First-principles data

Compound; Space group; System; Theory; Result; experiment
intermetallic V3Mo5; Im-3m; -; PBEsol; "lowest optical phonon at the zone centre (negative if imaginary) 188.0 cm⁻¹; mean linear thermal expansion coefficient at 300 K 5.551 10⁻⁶/K; mean Grüneisen parameter at 300 K 1.587; heat capacity at constant pressure at 300 K 186.32 J/(mol K); entropy at 298.15 K 211.44 J/(mol K)"; -
Ag2MgS4Si; P-42m; -; PET-OMAD-S (machine-learned potential); "lowest optical phonon at the zone centre (negative if imaginary) 42.10 cm⁻¹; mean linear thermal expansion coefficient at 300 K 6.072 10⁻⁶/K; mean Grüneisen parameter at 300 K 0.671; heat capacity at constant pressure at 300 K 177.28 J/(mol K); entropy at 298.15 K 255.12 J/(mol K)"; -
CSi11; Pmm2; -; r²SCAN; "lowest optical phonon at the zone centre (negative if imaginary) 116.7 cm⁻¹; mean linear thermal expansion coefficient at 300 K 2.994 10⁻⁶/K; mean Grüneisen parameter at 300 K 0.540; heat capacity at constant pressure at 300 K 229.9 J/(mol K); entropy at 298.15 K 212.2 J/(mol K)"; -
marcasite FeTe2; Pnnm; at 3 GPa; r²SCAN; "lowest optical phonon at the zone centre (negative if imaginary) 118.6 cm⁻¹; mean linear thermal expansion coefficient at 300 K 8.218 10⁻⁶/K; mean Grüneisen parameter at 300 K 1.474; heat capacity at constant pressure at 300 K 70.47 J/(mol K); entropy at 298.15 K 91.41 J/(mol K)"; FeTe2 (Pnnm) at ambient pressure: heat capacity = 73.65 J/(mol K) (298.15 K, calorimetry), standard entropy = 100.2 J/(mol K) (298.15 K, calorimetry)
Al5As2P2Sb; I-4m2; -; r²SCAN; "lowest optical phonon at the zone centre (negative if imaginary) 67.68 cm⁻¹; mean linear thermal expansion coefficient at 300 K 3.537 10⁻⁶/K; mean Grüneisen parameter at 300 K 0.523; heat capacity at constant pressure at 300 K 216.1 J/(mol K); entropy at 298.15 K 259.3 J/(mol K)"; -
AsCd2P3Si2; C2; -; PET-OMAD-S (machine-learned potential); "lowest optical phonon at the zone centre (negative if imaginary) 56.26 cm⁻¹; mean linear thermal expansion coefficient at 300 K 4.699 10⁻⁶/K; mean Grüneisen parameter at 300 K 0.648; heat capacity at constant pressure at 300 K 174.32 J/(mol K); entropy at 298.15 K 228.72 J/(mol K)"; -
BiO8SbY2; Cmmm; -; r²SCAN; "lowest optical phonon at the zone centre (negative if imaginary) 86.80 cm⁻¹; mean linear thermal expansion coefficient at 300 K 3.469 10⁻⁶/K; mean Grüneisen parameter at 300 K 0.697; heat capacity at constant pressure at 300 K 234.5 J/(mol K); entropy at 298.15 K 240.8 J/(mol K)"; -
Ca3OSi; Imma; -; PBEsol; "lowest optical phonon at the zone centre (negative if imaginary) 13.13 cm⁻¹; mean linear thermal expansion coefficient at 300 K 13.24 10⁻⁶/K; mean Grüneisen parameter at 300 K 1.401; heat capacity at constant pressure at 300 K 114.20 J/(mol K); entropy at 298.15 K 137.90 J/(mol K)"; -
CaPdO3; Cmcm; -; PBEsol; "lowest optical phonon at the zone centre (negative if imaginary) 132.5 cm⁻¹; mean linear thermal expansion coefficient at 300 K 8.254 10⁻⁶/K; mean Grüneisen parameter at 300 K 1.357; heat capacity at constant pressure at 300 K 96.35 J/(mol K); entropy at 298.15 K 86.60 J/(mol K)"; -
BCaNPt; P4/nmm; -; PET-OMAD-S (machine-learned potential); "lowest optical phonon at the zone centre (negative if imaginary) 90.19 cm⁻¹; mean linear thermal expansion coefficient at 300 K 9.719 10⁻⁶/K; mean Grüneisen parameter at 300 K 1.701; heat capacity at constant pressure at 300 K 81.76 J/(mol K); entropy at 298.15 K 97.20 J/(mol K)"; -
ordered Hf0.25Zr0.75N; Pmmm; -; r²SCAN; "lowest optical phonon at the zone centre (negative if imaginary) 119.5 cm⁻¹; mean linear thermal expansion coefficient at 300 K 6.528 10⁻⁶/K; mean Grüneisen parameter at 300 K 1.888; heat capacity at constant pressure at 300 K 40.52 J/(mol K); entropy at 298.15 K 40.90 J/(mol K)"; -
barium gold phosphide Ba2AuP; Fm-3m; -; r²SCAN; "lowest optical phonon at the zone centre (negative if imaginary) 63.96 cm⁻¹; mean linear thermal expansion coefficient at 300 K 17.26 10⁻⁶/K; mean Grüneisen parameter at 300 K 1.617; heat capacity at constant pressure at 300 K 100.28 J/(mol K); entropy at 298.15 K 198.08 J/(mol K)"; -
Cu3NbSe2Te2; Cmm2; -; PBEsol; "lowest optical phonon at the zone centre (negative if imaginary) 66.20 cm⁻¹; mean linear thermal expansion coefficient at 300 K 11.55 10⁻⁶/K; mean Grüneisen parameter at 300 K 0.799; heat capacity at constant pressure at 300 K 190.96 J/(mol K); entropy at 298.15 K 295.60 J/(mol K)"; -
scandium yttrium nitride Sc2YN3; P21/m; -; PET-OMAD-S (machine-learned potential); "lowest optical phonon at the zone centre (negative if imaginary) 145.2 cm⁻¹; mean linear thermal expansion coefficient at 300 K 8.682 10⁻⁶/K; mean Grüneisen parameter at 300 K 1.810; heat capacity at constant pressure at 300 K 119.40 J/(mol K); entropy at 298.15 K 105.90 J/(mol K)"; -
intermetallic VPtGa; F-43m; -; PBEsol; "lowest optical phonon at the zone centre (negative if imaginary) 205.8 cm⁻¹; mean linear thermal expansion coefficient at 300 K 6.992 10⁻⁶/K; mean Grüneisen parameter at 300 K 1.581; heat capacity at constant pressure at 300 K 70.11 J/(mol K); entropy at 298.15 K 92.16 J/(mol K)"; -
intermetallic Ca2AuAg; P4/mmm; -; PBEsol; "lowest optical phonon at the zone centre (negative if imaginary) 31.71 cm⁻¹; mean linear thermal expansion coefficient at 300 K 21.61 10⁻⁶/K; mean Grüneisen parameter at 300 K 1.847; heat capacity at constant pressure at 300 K 102.32 J/(mol K); entropy at 298.15 K 184.12 J/(mol K)"; -
intermetallic Mg3Ca; Pm-3m; -; PBEsol; "lowest optical phonon at the zone centre (negative if imaginary) 143.2 cm⁻¹; mean linear thermal expansion coefficient at 300 K 23.60 10⁻⁶/K; mean Grüneisen parameter at 300 K 1.434; heat capacity at constant pressure at 300 K 100.08 J/(mol K); entropy at 298.15 K 141.84 J/(mol K)"; -
intermetallic V2Al; I4/mmm; -; r²SCAN; "lowest optical phonon at the zone centre (negative if imaginary) 276.6 cm⁻¹; mean linear thermal expansion coefficient at 300 K 6.592 10⁻⁶/K; mean Grüneisen parameter at 300 K 1.188; heat capacity at constant pressure at 300 K 68.37 J/(mol K); entropy at 298.15 K 71.46 J/(mol K)"; -
barium oxide (BaO); P63/mmc; B4-type starting model; PET-OMAD-S (machine-learned potential); "lowest optical phonon at the zone centre (negative if imaginary) 73.03 cm⁻¹; mean linear thermal expansion coefficient at 300 K 10.25 10⁻⁶/K; thermal expansion coefficient across the c axis at 300 K 6.616 10⁻⁶/K; thermal expansion coefficient along the c axis at 300 K 17.53 10⁻⁶/K; mean Grüneisen parameter at 300 K 1.156; heat capacity at constant pressure at 300 K 46.82 J/(mol K)"; "BaO (B1, Fm-3m): linear thermal expansion coefficient = 17.8 10⁻⁶/K (293 to 1148 K); BaO (Fm-3m): linear thermal expansion coefficient = 17.8 10⁻⁶/K (mean), linear thermal expansion coefficient = 12.8 10⁻⁶/K, Grüneisen parameter = 1.56, heat capacity = 47.78 J/(mol K)"
B2PSb; R3m; -; PBEsol; "lowest optical phonon at the zone centre (negative if imaginary) 146.1 cm⁻¹; mean linear thermal expansion coefficient at 300 K 4.309 10⁻⁶/K; thermal expansion coefficient across the c axis at 300 K 4.736 10⁻⁶/K; thermal expansion coefficient along the c axis at 300 K 3.456 10⁻⁶/K; mean Grüneisen parameter at 300 K 0.860; heat capacity at constant pressure at 300 K 68.68 J/(mol K)"; -
intermetallic MgYPdAg; F-43m; -; r²SCAN; "lowest optical phonon at the zone centre (negative if imaginary) 70.01 cm⁻¹; mean linear thermal expansion coefficient at 300 K 17.33 10⁻⁶/K; mean Grüneisen parameter at 300 K 2.123; heat capacity at constant pressure at 300 K 101.12 J/(mol K); entropy at 298.15 K 172.12 J/(mol K)"; -
Al5P3As2; Imm2; -; PBEsol; "lowest optical phonon at the zone centre (negative if imaginary) 78.43 cm⁻¹; mean electronic relative permittivity 8.814; mean linear thermal expansion coefficient at 300 K 2.834 10⁻⁶/K; mean Grüneisen parameter at 300 K 0.417; heat capacity at constant pressure at 300 K 212.5 J/(mol K); entropy at 298.15 K 241.5 J/(mol K)"; -
Ge3SnO8; Pmmm; -; PBEsol; "lowest optical phonon at the zone centre (negative if imaginary) 110.4 cm⁻¹; mean linear thermal expansion coefficient at 300 K 5.215 10⁻⁶/K; mean Grüneisen parameter at 300 K 1.124; heat capacity at constant pressure at 300 K 216.6 J/(mol K); entropy at 298.15 K 192.2 J/(mol K)"; -
ordered Ge0.75Sn0.25; R3m; -; PET-OMAD-S (machine-learned potential); "lowest optical phonon at the zone centre (negative if imaginary) 43.10 cm⁻¹; mean linear thermal expansion coefficient at 300 K 6.544 10⁻⁶/K; thermal expansion coefficient across the c axis at 300 K 4.956 10⁻⁶/K; thermal expansion coefficient along the c axis at 300 K 9.720 10⁻⁶/K; mean Grüneisen parameter at 300 K 0.702; heat capacity at constant pressure at 300 K 23.64 J/(mol K)"; -
PbCl2-type calcium fluoride (CaF2); -; -; r²SCAN; "lowest optical phonon at the zone centre (negative if imaginary) 88.29 cm⁻¹; mean linear thermal expansion coefficient at 300 K 18.52 10⁻⁶/K; mean Grüneisen parameter at 300 K 1.658; heat capacity at constant pressure at 300 K 66.87 J/(mol K); entropy at 298.15 K 69.78 J/(mol K)"; "CaF2 (Fm-3m): linear thermal expansion coefficient = 18.9 10⁻⁶/K (Kodak Irtran 3); CaF2 (fluorite, Fm-3m): Grüneisen parameter = 1.679 (295.5 K), heat capacity = 66.6 J/(mol K) (273 K), standard entropy = 68.87 J/(mol K) (298 K)"
intermetallic Ir2Ni; Immm; -; PET-OMAD-S (machine-learned potential); "lowest optical phonon at the zone centre (negative if imaginary) 149.3 cm⁻¹; mean linear thermal expansion coefficient at 300 K 6.068 10⁻⁶/K; mean Grüneisen parameter at 300 K 2.031; heat capacity at constant pressure at 300 K 71.49 J/(mol K); entropy at 298.15 K 96.15 J/(mol K)"; -
intermetallic RuTi2; I4/mmm; -; PBEsol; "lowest optical phonon at the zone centre (negative if imaginary) 213.8 cm⁻¹; mean linear thermal expansion coefficient at 300 K 7.981 10⁻⁶/K; mean Grüneisen parameter at 300 K 1.612; heat capacity at constant pressure at 300 K 71.25 J/(mol K); entropy at 298.15 K 81.84 J/(mol K)"; -
SiGe; P-3m1; -; PET-OMAD-S (machine-learned potential); "lowest optical phonon at the zone centre (negative if imaginary) 74.56 cm⁻¹; mean linear thermal expansion coefficient at 300 K 3.455 10⁻⁶/K; thermal expansion coefficient across the c axis at 300 K 4.947 10⁻⁶/K; thermal expansion coefficient along the c axis at 300 K 0.471 10⁻⁶/K; mean Grüneisen parameter at 300 K 0.465; heat capacity at constant pressure at 300 K 43.48 J/(mol K)"; -
löllingite (iron diarsenide) (FeAs2); -; at a pressure of 4 GPa; PET-OMAD-S (machine-learned potential); "lowest optical phonon at the zone centre (negative if imaginary) 114.5 cm⁻¹; mean linear thermal expansion coefficient at 300 K 7.620 10⁻⁶/K; mean Grüneisen parameter at 300 K 1.413; heat capacity at constant pressure at 300 K 68.13 J/(mol K); entropy at 298.15 K 77.88 J/(mol K)"; FeAs2 (loellingite, Pnnm) at ambient pressure: heat capacity = 70.83 J/(mol K) (298 K), standard entropy = 80.06 J/(mol K) (298 K)
intermetallic NbCu; P4/mmm; -; PBEsol; "lowest optical phonon at the zone centre (negative if imaginary) 182.0 cm⁻¹; mean linear thermal expansion coefficient at 300 K 9.317 10⁻⁶/K; mean Grüneisen parameter at 300 K 1.846; heat capacity at constant pressure at 300 K 49.12 J/(mol K); entropy at 298.15 K 66.68 J/(mol K)"; -
intermetallic HfPdCuIn; F-43m; -; PET-OMAD-S (machine-learned potential); "lowest optical phonon at the zone centre (negative if imaginary) 110.2 cm⁻¹; mean linear thermal expansion coefficient at 300 K 13.57 10⁻⁶/K; mean Grüneisen parameter at 300 K 2.315; heat capacity at constant pressure at 300 K 99.60 J/(mol K); entropy at 298.15 K 165.64 J/(mol K)"; -
C3N6Sc2; C2/m; -; PET-OMAD-S (machine-learned potential); "lowest optical phonon at the zone centre (negative if imaginary) 157.1 cm⁻¹; mean linear thermal expansion coefficient at 300 K 10.81 10⁻⁶/K; mean Grüneisen parameter at 300 K 1.361; heat capacity at constant pressure at 300 K 179.1 J/(mol K); entropy at 298.15 K 160.8 J/(mol K)"; -